Computed values

Within r2SCAN+rVV10, C8H8HoNO9 (P-1) is found to have an elastic constant (C45) of -3.4 GPa, an elastic constant (C46) of 1.0 GPa and an elastic constant (C56) of -5.2 GPa.

Within r²SCAN, gamma-Ca2GeO4 is found to have an elastic constant (C11) of 124 GPa, an elastic constant (C12) of 62.4 GPa, an elastic constant (C13) of 64.8 GPa, an elastic constant (C22) of 150 GPa, an elastic constant (C23) of 67.0 GPa and an elastic constant (C33) of 186 GPa.

C8H6ClN3O (P-1) was studied in r2SCAN+rVV10, where its elastic constant (C44) equals 3.8 GPa, its elastic constant (C55) equals 8.0 GPa, its elastic constant (C66) equals 3.8 GPa, its elastic constant (C14) equals -2.1 GPa, its elastic constant (C15) equals 0.8 GPa and its elastic constant (C16) equals -3.2 GPa.

KYSiS4 (P21) was studied in r²SCAN, where its elastic constant (C11) equals 77.2 GPa, its elastic constant (C12) equals 14.8 GPa, its elastic constant (C13) equals 12.3 GPa, its elastic constant (C22) equals 70.4 GPa, its elastic constant (C23) equals 9.1 GPa and its elastic constant (C33) equals 40.0 GPa.

Within r2SCAN+rVV10, C22H20N2O3 (P1) is found to have an elastic constant (C44) of 6.3 GPa, an elastic constant (C55) of 5.4 GPa, an elastic constant (C66) of 7.7 GPa, an elastic constant (C14) of -1.4 GPa, an elastic constant (C15) of -0.1 GPa and an elastic constant (C16) of -1.6 GPa.

Within r2SCAN+rVV10, BaPbHgO2Br2 (Cm) is found to have an elastic constant (C46) of -1.4 GPa.

Ca7Ni4Sn13 (P4/m) was studied in r²SCAN, where its elastic constant (C11) equals 111 GPa, its elastic constant (C12) equals 45.1 GPa, its elastic constant (C13) equals 32.1 GPa, its elastic constant (C33) equals 113 GPa, its elastic constant (C44) equals 28.8 GPa and its elastic constant (C66) equals 33.3 GPa.

Ti2MoIr (Fm-3m) was studied in r²SCAN, where its elastic constant (C11) equals 374 GPa, its elastic constant (C12) equals 145 GPa and its elastic constant (C44) equals 78.7 GPa.

SrVMoO6 (P1) was studied in r2SCAN+U, where its elastic constant (C45) equals 1.3 GPa, its elastic constant (C46) equals 19.6 GPa and its elastic constant (C56) equals -3.3 GPa.

Ca2ZnO3 (Cmc21) was studied in r²SCAN, where its elastic constant (C11) equals 147 GPa, its elastic constant (C12) equals 116 GPa, its elastic constant (C13) equals 63.0 GPa, its elastic constant (C22) equals 151 GPa, its elastic constant (C23) equals 68.7 GPa and its elastic constant (C33) equals 135 GPa.

Within r2SCAN+rVV10, Ca(OH)2 (P-3m1) is found to have an elastic constant (C11) of 113 GPa, an elastic constant (C12) of 37.1 GPa, an elastic constant (C13) of 16.4 GPa, an elastic constant (C33) of 54.9 GPa, an elastic constant (C44) of 15.2 GPa and an elastic constant (C14) of -1.7 GPa. Experiment gives it a C11 of 99.28 GPa (portlandite), a C12 of 36.18 GPa (portlandite), a C13 of 8.4 GPa (single crystal, Brillouin scattering), a C33 of 32.6 GPa (portlandite) and a C44 of 11.4 GPa (single crystal, Brillouin scattering).

Ba2RhAg (R3m) was studied in r2SCAN+rVV10, where its elastic constant (C11) equals 49.9 GPa, its elastic constant (C12) equals 38.7 GPa, its elastic constant (C13) equals 5.4 GPa, its elastic constant (C33) equals 21.6 GPa, its elastic constant (C44) equals 1.9 GPa and its elastic constant (C14) equals 0.9 GPa.

YMg11Pd (C2/m) was studied in r²SCAN, where its elastic constant (C44) equals 41.8 GPa, its elastic constant (C55) equals 29.9 GPa, its elastic constant (C66) equals 23.3 GPa, its elastic constant (C15) equals 2.8 GPa, its elastic constant (C25) equals -4.9 GPa and its elastic constant (C35) equals -0.4 GPa.

Within r²SCAN, Mg8Au2In3 (Cmmm) is found to have an elastic constant (C44) of 29.2 GPa, an elastic constant (C55) of 22.9 GPa and an elastic constant (C66) of 29.8 GPa.

Within r²SCAN, Sr4Rh2Zn3 (C2/m) is found to have an elastic constant (C46) of -6.5 GPa.

Within r2SCAN+rVV10, BiIn2Se4 (I4/m) is found to have an elastic constant (C16) of -6.4 GPa.

Within r²SCAN, TiB (Pnma) is found to have an elastic constant (C11) of 441 GPa, an elastic constant (C12) of 88.6 GPa, an elastic constant (C13) of 112 GPa, an elastic constant (C22) of 546 GPa, an elastic constant (C23) of 58.9 GPa and an elastic constant (C33) of 439 GPa.

Sn2P (Cmcm) was studied in r²SCAN, where its elastic constant (C11) equals 118 GPa, its elastic constant (C12) equals 64.6 GPa, its elastic constant (C13) equals 4.2 GPa, its elastic constant (C22) equals 102 GPa, its elastic constant (C23) equals 12.1 GPa and its elastic constant (C33) equals 137 GPa.

Er3CuGeS7 (P63) was studied in r²SCAN, where its elastic constant (C11) equals 134 GPa, its elastic constant (C12) equals 43.5 GPa, its elastic constant (C13) equals 55.2 GPa, its elastic constant (C33) equals 67.3 GPa and its elastic constant (C44) equals 40.9 GPa.

Within r2SCAN+rVV10, ordered Sn0.5Ge0.5S (Pmn21) is found to have an elastic constant (C44) of 25.2 GPa, an elastic constant (C55) of 39.0 GPa and an elastic constant (C66) of 26.8 GPa.

C2H10N2O12S4Zn3 (C2/c) was studied in r2SCAN+rVV10, where its elastic constant (C46) equals -0.5 GPa.

Ba3Sr3As4P2 (P-62m) was studied in r2SCAN+rVV10 and r2SCAN, where its elastic constant (C11) equals 68.4 GPa, its elastic constant (C12) equals 29.9 GPa, its elastic constant (C13) equals 28.1 GPa, its elastic constant (C33) equals 72.7 GPa and its elastic constant (C44) equals 28.1 GPa.

Ba2LaAlS5 (Cmc21) was studied in r2SCAN+rVV10, where its elastic constant (C11) equals 96.7 GPa, its elastic constant (C12) equals 30.5 GPa, its elastic constant (C13) equals 33.6 GPa, its elastic constant (C22) equals 55.7 GPa, its elastic constant (C23) equals 34.5 GPa and its elastic constant (C33) equals 58.9 GPa.

Within r²SCAN, Mg3Ti2VN6 (P-1) is found to have an elastic constant (C45) of 0.6 GPa, an elastic constant (C46) of -1.4 GPa and an elastic constant (C56) of 13.6 GPa.